{"compound": "Cr6AlP", "space_group": "Pm-3", "method": "SevenNet-l3i5 (machine-learned potential)", "G_VRH [GPa]": 69.95, "Young's modulus E in the Hill approximation [GPa]": 193.4, "second-order elastic constant C11 [GPa]": 378.4, "second-order elastic constant C12 [GPa]": 221.3, "second-order elastic constant C44 [GPa]": 64.76, "ν (Hill average)": 0.382}
{"compound": "Ba2CaOSb2Sr", "space_group": "Immm, No. 71", "method": "HSE06 + spin-orbit coupling", "S_a (undoped, 600 K) [μV K⁻¹]": 101, "S_a (undoped, 900 K) [μV K⁻¹]": 65, "undoped b-axis Seebeck coefficient at 600 K [μV K⁻¹]": -182, "undoped b-axis Seebeck coefficient at 900 K [μV K⁻¹]": -154, "thermoelectric power of the undoped crystal parallel to the c axis at 600 K [μV K⁻¹]": -532, "thermoelectric power of the undoped crystal parallel to the c axis at 900 K [μV K⁻¹]": -422}
{"compound": "Se3Zr", "space_group": "P21/m, No. 11", "system": "under uniaxial strain of +1% in the [010] direction", "method": "rVV10", "remark": "without LO-TO splitting", "highest-frequency Γ mode without LO–TO splitting [cm⁻¹]": 273, "experiment": "unstrained Se3Zr (monoclinic quasi-1D Se3Zr, P21/m): highest zone-centre phonon = 300 cm⁻¹ (Raman scattering)"}
{"compound": "Nb3Ni", "space_group": "Pm-3n", "system": "Fe substituting for Ni, 1 in 8", "method": "HSE06", "ΔE_sub [eV]": 1.45}